[GGA-PBE] tetragonal Ti₃Co₅B₂ (space group P4/mbm, no. 127): mass density = 7.03 g cm⁻³, cohesion energy = 5.91 eV atom⁻¹, total DOS at the Fermi energy = 0.64 per eV per atom
[r²SCAN] rhombohedral boron arsenide (BAs) (space group R3m, no. 160): mass density = 5.21 g cm⁻³, decomposition energy ΔEd (compound minus competing phases) = 27 meV/atom, cohesion energy = 4.63 eV atom⁻¹; vs experiment: BAs (F-43m): density = 5.22 g/cm³
[r²SCAN] monoclinic Cs₃CuBr₂F₃ (space group C2/m, no. 12): mass density = 4.41 g cm⁻³, decomposition energy ΔEd (compound minus competing phases) = 52 meV/atom, cohesion energy = 3.40 eV atom⁻¹
[GGA-PBE] orthorhombic Ca₃CrN₃ (space group Cmcm, no. 63): mass density = 3.25 g cm⁻³, decomposition energy ΔEd (compound minus competing phases) = -43 meV/atom, cohesion energy = 4.59 eV atom⁻¹, total DOS at the Fermi energy = 0.10 per eV per atom
[r2SCAN+rVV10] rhombohedral NaZnP (space group R3m, no. 160): mass density = 3.04 g cm⁻³, cohesion energy = 2.59 eV atom⁻¹
[GGA-PBE] GaZr5O8 (space group P-4m2): mass density = 6.10 g cm⁻³, decomposition energy ΔEd (compound minus competing phases) = 122 meV/atom, cohesion energy = 7.09 eV atom⁻¹, total DOS at the Fermi energy = 0.16 per eV per atom
[r²SCAN] tetragonal Cs₁₀Cu₅O₈ (space group I4/m, no. 87): mass density = 4.07 g cm⁻³, decomposition energy ΔEd (compound minus competing phases) = 142 meV/atom, cohesion energy = 3.12 eV atom⁻¹
[r²SCAN] hexagonal KBa₄Zn₂Al₃Sb (space group P6̄m2, no. 187): mass density = 4.41 g cm⁻³, decomposition energy ΔEd (compound minus competing phases) = 43 meV/atom, cohesion energy = 2.75 eV atom⁻¹, total DOS at the Fermi energy = 0.14 per eV per atom
[GGA-PBE] tetragonal vanadium diboride (VB₂) (space group I4₁/amd, no. 141): mass density = 5.13 g cm⁻³, decomposition energy ΔEd (compound minus competing phases) = 13 meV/atom, cohesion energy = 6.69 eV atom⁻¹, total DOS at the Fermi energy = 0.49 per eV per atom; vs experiment: VB2 (P6/mmm): cohesive energy = 438.2 kcal/mol (derived from the formation enthalpy); VB2 (hexagonal, P6/mmm): density = 5.07 g/cm³ (theoretical (X-ray) density)
[r2SCAN+U] monoclinic Sr₂NiPtO₆ (space group C2/m, no. 12): mass density = 7.13 g cm⁻³, decomposition energy ΔEd (compound minus competing phases) = 42 meV/atom, total DOS at the Fermi energy = 0.51 per eV per atom
[r²SCAN] monoclinic Tl₂HfSe₃ (space group P2₁/m, no. 11): mass density = 7.94 g cm⁻³, decomposition energy ΔEd (compound minus competing phases) = -9 meV/atom, cohesion energy = 4.06 eV atom⁻¹
[r2SCAN+U] spinel CdIn2O4 (space group Fd-3m): mass density = 6.93 g cm⁻³, decomposition energy ΔEd (compound minus competing phases) = -17 meV/atom; vs experiment: density = 6.92 g/cm³ (spinel, powder)
[r2SCAN+D4] triclinic (SOCl₂)(PO₂Cl₃) (space group P1, no. 1): mass density = 2.07 g cm⁻³
[GGA-PBEsol] cubic YRh₂ (space group Fd3̄m, no. 227): mass density = 9.499 g cm⁻³, mean nearest-neighbour distance = 2.782 Å, a-axis length = 7.442 Å, avg. NN distance at the Y site (16 neighbors) = 3.120 Å; vs experiment: a = 7.488 Å (diffraction)
[r2SCAN+U] monoclinic chromium(II) orthosilicate (Cr₂SiO₄) (space group C2/c, no. 15): mass density = 4.10 g cm⁻³, decomposition energy ΔEd (compound minus competing phases) = 290 meV/atom
[GGA-PBE] hexagonal BaY₂Ga₆ (space group P6/mmm, no. 191): mass density = 5.72 g cm⁻³, decomposition energy ΔEd (compound minus competing phases) = 15 meV/atom, cohesion energy = 3.48 eV atom⁻¹, total DOS at the Fermi energy = 0.51 per eV per atom